glassy (Ta2O5)0.379(BaO)0.262(GeO2)0.207(SiO2)0.152 / r2SCAN+rVV10 (remark: a learned potential made the glass) / harmonic vibrational heat capacity per unit mass at 500 K: 0.389 J/g·K / harmonic vibrational heat capacity per unit mass at 600 K: 0.404 J/g·K
Hf2TiInB in P4/mmm / r2SCAN / principal component of the electric field gradient at the boron site: -0.15 ×10²¹ V/m² / asymmetry parameter of the electric field gradient at B: 0.00 / B NQCC (absolute value): 0.143 MHz / maximum boron nuclear quadrupole resonance (NQR) frequency: 0.071 MHz
monoclinic Nb2AlScO8 in No. 8, neutral antisite aluminum on the niobium sublattice (5-fold site), 36-atom supercell / MS-B86bl / total magnetic moment per cell: 2 Bohr magnetons / maximum site-projected spin moment: 0.684 Bohr magnetons
rhombohedral Ca7SCl12 in No. 148 / r2SCAN+rVV10 / formation energy relative to the convex hull: 41 meV per atom / E_coh: 4.45 eV per atom / ρ: 2.16 g cm⁻³
rhombohedral CH6F6N3P in No. 166 / r2SCAN+rVV10 / N 2p orbital occupancy per atom: 4.2 / centre of gravity of the occupied N 2p states with respect to the top of the valence band: -4.80 eV / F 2p orbital occupancy per atom: 5.6 / centre of gravity of the occupied F 2p states with respect to the top of the valence band: -4.52 eV
LiAmCl4 in I41/a / r2SCAN / principal component of the electric field gradient at the lithium site: 0.068 ×10²¹ V/m² / asymmetry parameter of the electric field gradient at Li: 0.00 / Li NQCC (absolute value): 0.066 MHz / maximum lithium nuclear quadrupole resonance (NQR) frequency: 0.033 MHz / principal component of the electric field gradient at the chlorine site: -6.09 ×10²¹ V/m² / asymmetry parameter of the electric field gradient at Cl: 0.37
cubic Zn4Se3S in No. 215, hole transport / r2SCAN + spin-orbit coupling / maximum S²σ/τ at 300 K for abs(S) ≥ 100 μV/K: 7.4 ×10¹⁰ W/(m K² s)
tetragonal In3AgP2Se2 in No. 115, magnesium-for-indium substitution, 2f site at (0.5, 0.5, 0.26), at the chemical potential limit giving the lowest defect formation energy / r2SCAN+rVV10 with HSE06 band edges / formation energy for E_F in the middle of the band gap: 1.14 eV
orthorhombic Mg3Sb2 in No. 43 / HSE06 / computed band gap: 0.66 eV; vs measured: Mg3Sb2 (P-3m1): band gap = 0.8 eV
cubic CdSe(110) deposited on tetragonal ZrO2(100) / r2SCAN+rVV10 with HSE06 band edges / VBO (CdSe relative to ZrO2): 2.49 eV / CBO (CdSe relative to ZrO2): -1.81 eV
Zr3Si2 on Si(111), with segregated C / r2SCAN / interfacial energy per unit area (γ_int): 0.54 J/m²
monoclinic Li2RbCsBrCl3 in No. 8 / PBEsol / polycrystalline shear modulus in the Voigt-Reuss-Hill approximation: 8.38 GPa / Young's modulus (Voigt–Reuss–Hill average): 21.75 GPa / maximum zone-centre phonon frequency ω_max of the modelled cell: 360.0 cm⁻¹ / mixing enthalpy with respect to Amm2 CsRbLi2Br4 and Amm2 CsRbLi2Cl4: 8.375 meV per atom / Hill-averaged Poisson ratio: 0.298 / v_L (polycrystal): 3.099 km/s
tetragonal Al3Fe4 in No. 139 / r2SCAN / G-modulus: 75.4 GPa / modulus of elasticity in tension: 192 GPa / Poisson coefficient: 0.27 / ρ: 5.67 g cm⁻³ / bulk modulus of elasticity: 142 GPa / A^U: 1.9
monoclinic Cr5Ti in No. 12, -0.8% (010) biaxial strain / HSE06 / volume per atom: 11.7 Å3/atom
orthorhombic TiZrO4 in No. 18 / r2SCAN / Ti–O nearest-neighbor distance: 1.89 angstrom / Zr–O nearest-neighbor distance: 2.03 angstrom
Y3Mg3Au2Zn in P-62m / r2SCAN / interband contribution to ε_2 at 3 eV: 7.7 / interband contribution to ε_2 at 5 eV: 6.6
orthorhombic CoMgO3 in No. 62 / r2SCAN+U shifted to the HSE06 gap / refractive index n (λ → ∞): 3.16 / ε_inf: 9.98 / refractive index at 589 nm: 4.24 / long-wavelength refractive-index anisotropy: 0.223 / Δn(589 nm): 0.555 / absorption threshold for vertical transitions at α = 1 μm⁻¹: 1.66 eV
Tl2Te3O7 in P-1 / r2SCANh / total (electronic + ionic) dielectric constant: 19.0
pyrochlore Ru2Gd2O7 / r2SCAN (remark: the magnetic order is undecided) / highest magnetic moment on any atom: 6.83 Bohr magnetons / saturation magnetization: 0.00 T
L10 ZnPd / r2SCAN / computed band gap: 0.00 eV
cubic RuEu2H6 in No. 225 / r2SCAN / formation energy relative to the convex hull: 0.0 meV per atom / E_coh: 3.42 eV per atom / ρ: 6.55 g cm⁻³
rhombohedral AuCoO2 in No. 166, gap: HSE06, wavelength: 248, period: 100, width: 30, height: 150 / Meep, on PBEsol / ER of the wire-grid polarizer (WGP) at 248 nm: 20.5 dB / WGP transmittance at 248 nm: 43 %
monoclinic Ni4ZnO5 in No. 12, (010) face, top layer Ni4ZnO5, then Ni4ZnO5, from the bulk band edges / r2SCAN+U / surface ionisation energy: 5.51 eV
CuZn3InS5 in P1, Si substituting for In (site 1 of 2), 1 in 4 / MS1 / total magnetic moment per cell: 0.999 Bohr magnetons / maximum site-projected spin moment: 0.218 Bohr magnetons
Ca2(O2)F2 in P21/m / HSE06 / computed band gap: 5.11 eV
monoclinic AlSc2N in No. 15, neutral missing nitrogen atom, N-rich / r2SCAN / defect formation enthalpy ΔH_f: 4.86 eV
cubic CrSi in No. 198, +3% (111) biaxial strain / r2SCAN / lattice constant a: 4.619 angstrom / ρ: 5.407 g cm⁻³ / average nearest-neighbor distance: 2.312 angstrom / min. Cr–1NN distance: 2.269 angstrom / distance from chromium to the furthest atom in its first coordination sphere: 2.941 angstrom / relative change in the (111) interplanar spacing: -2.057 %; vs measured: unstrained CrSi (P213): density = 5.43 g/cm³ (pycnometry); unstrained CrSi (cubic B20, P213): a = 4.629 Å (X-ray diffraction)
monoclinic Ir2Ni8Co in No. 12 / r2SCAN / saturation magnetization: 0.85 T / spin polarization at the Fermi level: -61 %
tetragonal Li2CN2 in No. 139, oxygen-for-nitrogen substitution / DD-RSH-CAM / E(+1/0) - E_VBM: 4.46 eV / E_CBM - E(+1/0): 2.44 eV / E(0/−1) - E_VBM: 5.15 eV / E_CBM - E(0/−1): 1.75 eV
Fd-3m PrPt2(111) on C2/c SnNb2O6(100) / r2SCAN+rVV10 with HSE06 band edges (remark: this method failed a lab check: a barrier's change between two metals on one substrate; 4f levels left out) / Φ_Bn: 0.281 eV / Φ_Bp: 2.20 eV
hexagonal Rh2Ga2FeCu3O9 in No. 187 / r2SCAN+U, by a search for non-collinear orders / M_tot (noncollinear): 0.00 μB per formula unit
Na6CdCl8 in Fm-3m, interstitial Cl, in the growth that favours it most / r2SCAN with HSE06 band edges / defect formation energy at the valence band maximum (q = +1): 0.80 eV / defect formation energy at the valence band maximum (q = 0): 2.52 eV / defect formation energy at the valence band maximum (q = -1): 5.01 eV